GeO2 (10-11) [P3_121]/TiO2 (100) [P4_2/mnm] interface
functional: r2SCAN+rVV10
shortest interatomic distance across the interface: 1.77 Å

NbRh5In4 (P4/mmm)
functional: DFT-r2SCAN
interband ε2 at 0.5 eV: 65
interband ε2 at 0.75 eV: 41
interband ε2 at 1 eV: 24
interband ε2 at 1.25 eV: 22
interband ε2 at 1.5 eV: 20
interband ε2 at 2 eV: 17

HgTa8 (I4/mmm), uniaxial strain ∥ [110]: +1.6%
functional: DFT-PBEsol
N(E) within ~0.2 eV of EF: 0.841 states/eV per atom
strain-induced change in total energy: 2.820 meV/atom
uniaxial tensile stress (negative in compression): 3.234 GPa

GaSc4GeO (Cmcm)
functional: DFT-r2SCAN
Sc 3d partial density of states at the Fermi level per eV per Sc atom: 0.94
Ga 4s partial density of states at the Fermi level per eV per Ga atom: 0.011
Ga 4p partial density of states at the Fermi level per eV per Ga atom: 0.16
Ge 4s partial density of states at the Fermi level per eV per Ge atom: 0.007
Ge 4p partial density of states at the Fermi level per eV per Ge atom: 0.080
O 2p partial density of states at the Fermi level per eV per O atom: 0.023

C20H12Cd3N14S6 (P-1)
functional: r2SCAN+rVV10
energy above the convex hull: 275 meV/atom
cohesive energy: 4.88 eV atom⁻¹
mass density: 2.20 g/cm³

Ge2Se3S (Cm), holes
functional: r2SCAN + SOC
maximum power factor divided by relaxation time at room temperature: 14 ×10¹⁰ W/(m K² s)
maximum power factor divided by relaxation time at 600 K: 29 ×10¹⁰ W/(m K² s)
maximum power factor divided by relaxation time at 900 K: 34 ×10¹⁰ W/(m K² s)

NiBi2GeO6 (R3)
functional: r2SCAN+U
energy above the convex hull: 66 meV/atom
mass density: 8.92 g/cm³
SOC-corrected formation energy: -1.396 eV atom⁻¹

BiIrZr (F-43m)
functional: r2SCAN shifted to the HSE06 gap + SOC
n(0): 4.08
high-frequency relative permittivity: 16.7
refractive index at 589 nm: 4.82
direct absorption onset at α = 1 μm⁻¹: 0.87 eV
calculated absorption threshold measured from the band-gap energy: 0.09 eV
direct absorption onset at α = 10 μm⁻¹: 2.02 eV

In0.125Ga0.875N/Al0.6875Ga0.3125N on GaN(0001)
functional: HSE06 + SOC
Ec(second layer) - Ec(first layer): 1.17 eV
calculated energy gap of the first layer: 2.75 eV
calculated energy gap of the second layer: 4.45 eV

CaB2S4 (Pbcn)
functional: r2SCAN shifted to the HSE06 gap
direct absorption onset at α = 1 μm⁻¹: 3.12 eV
calculated absorption threshold measured from the band-gap energy: 0.10 eV
direct absorption onset at α = 10 μm⁻¹: 3.57 eV
589 nm absorption coefficient due to k-conserving transitions: 0.00 per μm
limiting efficiency of a 0.5-micrometre-thick solar cell based on the direct absorption spectrum: 3.4 %

V3C2 (P2_1/m)
functional: DFT-r2SCAN
maximum ρλ over the transport axes: 16.1 ×10⁻¹⁶ Ω m²

α-quartz SiO2 (P3_221), vacancy on the oxygen sublattice
functional: r2SCAN with HSE06 band edges
remark: further charges may be stable
trap level Et − Ev (2+/0): 2.42 eV
trap depth Ec − Et (2+/0): 5.36 eV

La4GeAsTe2 (P2/m)
functional: DFT-PBEsol
V/N: 31 Å³ per atom

La2PtCu (Pmc21)
functional: DFT-r2SCAN
interband ε2 at 3 eV: 11
interband ε2 at 5 eV: 7.5

SnMnPb2Br8 (P2/m)
functional: r2SCAN+U+rVV10 shifted to the HSE06 gap
direct absorption onset at α = 1 μm⁻¹: 3.38 eV
calculated absorption threshold measured from the band-gap energy: 0.34 eV
direct absorption onset at α = 10 μm⁻¹: 3.53 eV
589 nm absorption coefficient due to k-conserving transitions: 0.00 per μm
limiting efficiency of a 0.5-micrometre-thick solar cell based on the direct absorption spectrum: 1.7 %

MgSb2O6 (100) [P4_2/mnm]/GaN (110) [F-43m] interface
functional: r2SCAN+rVV10
work per unit area to separate the interface into two free surfaces: 3.63 J/m2
shortest interatomic distance across the interface: 1.84 Å
interfacial dipole energy: 1.63 eV

TiP2Se6 (R3)
functional: r2SCAN+rVV10 and r2SCAN
elastic constant C15: 2.4 GPa

K4IrCuSn9 (I4mm)
functional: r2SCAN+rVV10
calculated direct gap Eg^dir: 0.66 eV

Al3InSbAs3 (P3m1), keeping the GaAl3SbAs3 lattice
functional: DFT-PBEsol
VRH shear modulus G: 30.69 GPa
modulus of elasticity (Hill average): 81.33 GPa
elastic constant C11: 121.9 GPa
elastic constant C12: 59.27 GPa
elastic constant C13: 47.31 GPa

Pd4AgTe (P21/m)
functional: DFT-r2SCAN
modulus of rigidity: 30.5 GPa
Young's modulus: 83.4 GPa
Poisson's ratio ν: 0.37
mass density: 10.7 g/cm³
bulk modulus B: 94.8 GPa
elastic anisotropy index Aᵁ: 1.4

Al2MgO4 spinel, gap: HSE06, wavelength: 589, thickness: 500
functional: r2SCAN with independent particles and HSE06's gap
spread in the absorption edge across light polarizations: 0.00 eV
linear absorption coefficient at a wavelength of 589 nm: 0.00 per μm
theoretical maximum solar cell efficiency for a film 500 nm thick: 0.0 %
independent-particle electronic dielectric constant: 2.77
reciprocal dispersive power: 82.2
experimental value: electronic permittivity = 2.96 (square of refractive index)

PtZr2Ge2 (P4/mbm)
functional: DFT-r2SCAN
magnitude of e²qQ/h at the Ge site: 37.3 MHz
position of the highest-frequency peak in the germanium NQR spectrum: 6.05 MHz

InMn4Zr5 (P4/mmm)
functional: DFT-r2SCAN
fractional change in magnetic moment per fractional change in volume: 0.95
bulk modulus B: 83.9 GPa

Au3Ag2Mg2 (C2/m)
functional: DFT-r2SCAN
remark: metallic, and in good metals electrons carry most of the heat
B/G: 2.95
longitudinal wave velocity: 3.57 km/s
vt: 1.72 km/s
mean sound velocity vm: 1.94 km/s
Debye characteristic temperature: 222 K
minimum lattice contribution to the thermal conductivity: 0.58 W/m·K

Al2ZnPdSc4 (R-3m)
functional: DFT-r2SCAN
Fermi-level density of states: 0.47 per eV per atom

SnCr5Se8 (Cm)
functional: DFT-HSE06
calculated Eg (one spin channel): 1.69 eV

amorphous Hf2Si2O5N2, O vacancy, mean over sites
functional: DFT-HSE06
remark: this method failed its lab check in oxides; a learned potential made the glass
trap level Et − Ev (2+/+): 3.10 eV
trap depth Ec − Et (2+/+): 1.29 eV
trap level Et − Ev (+/0): 2.02 eV
trap depth Ec − Et (+/0): 2.36 eV
trap level Et − Ev (0/-): 3.80 eV
trap depth Ec − Et (0/-): 0.58 eV

SnScAgTe3 (P2_1/m)
functional: r2SCAN+rVV10
NN Ag–Te separation: 2.76 Å
NN Sc–Te separation: 2.94 Å
NN Sn–Te separation: 3.21 Å

Hf2IrAl3 (R-3m), (01-15) surface
functional: DFT-r2SCAN
workfunction: 4.1 eV

CuCd2GaS4 (I-4)
functional: DFT-HSE06
calculated band gap Eg: 1.8 eV

Zn5S2SeTe2 (I-4m2)
functional: DFT-HSE06
formation energy per atom: -0.8 eV atom⁻¹

CsBe2BO3F2 (R32)
functional: DFT-r2SCAN
high-frequency relative permittivity: 2.24
ε0 − ε∞: 2.70
index of refraction: 1.50
birefringence: 0.058
normal-incidence reflectance below the band gap: 0.039
electronic part of the polarisability (αel): 8.55 Å³ per formula unit
experimental value: size of the birefringence = 0.064 (at 400 nm)